{"formula": "USi3 (Pm-3m, Z = 1, X-ray diffraction)", "source": "lab-measured", "unit cell volume": "65.68 Å³, or 16.42 Å³ per atom"}
{"formula": "Er (hcp, P63/mmc, 2 atoms per cell, 298 K)", "source": "lab-measured", "unit cell volume": "61.42 Å³, or 30.71 Å³ per atom"}
{"formula": "Mg2SiO4 (Imma, 56 atoms per cell, single crystal, single-crystal X-ray diffraction)", "source": "lab-measured", "unit cell volume": "538.4 Å³, or 9.61 Å³ per atom"}
{"formula": "MnO2 (beta-MnO2 (pyrolusite, rutile type), tetragonal, P42/mnm, 6 atoms per cell, powder XRD)", "source": "lab-measured", "unit cell volume": "55.64 Å³, or 9.27 Å³ per atom"}
{"formula": "VPd3 (I4/mmm, 8 atoms per cell, diffraction)", "source": "lab-measured", "unit cell volume": "114.7 Å³, or 14.34 Å³ per atom"}
{"formula": "SiPd2 (P-62m, 9 atoms per cell, diffraction)", "source": "lab-measured", "unit cell volume": "125.5 Å³, or 13.94 Å³ per atom"}
{"formula": "Er(MnSi)2 (I4/mmm, Z = 2)", "source": "lab-measured", "unit cell volume": "158.1 Å³, or 15.81 Å³ per atom"}
{"formula": "W5Si3 (tetragonal, I4/mcm, Z = 4)", "source": "lab-measured", "unit cell volume": "463.1 Å³, or 14.47 Å³ per atom"}
{"formula": "YPtSb (F-43m, 12 atoms per cell, powder)", "source": "lab-measured", "unit cell volume": "278.7 Å³, or 23.23 Å³ per atom"}
{"formula": "C20H20AsF6O4S12 (P-1, 63 atoms per cell, 293 K, diffraction)", "source": "lab-measured", "unit cell volume": "785.9 Å³, or 12.47 Å³ per atom"}
{"formula": "Cu2MnIn (L2_1, Fm-3m, 16 atoms per cell)", "source": "lab-measured", "unit cell volume": "236 Å³, or 14.75 Å³ per atom"}
{"formula": "HoAl3 (HoAl3 type, R-3m, hexagonal axes, Z = 15, X-ray powder diffraction)", "source": "lab-measured", "unit cell volume": "1140 Å³, or 19.00 Å³ per atom"}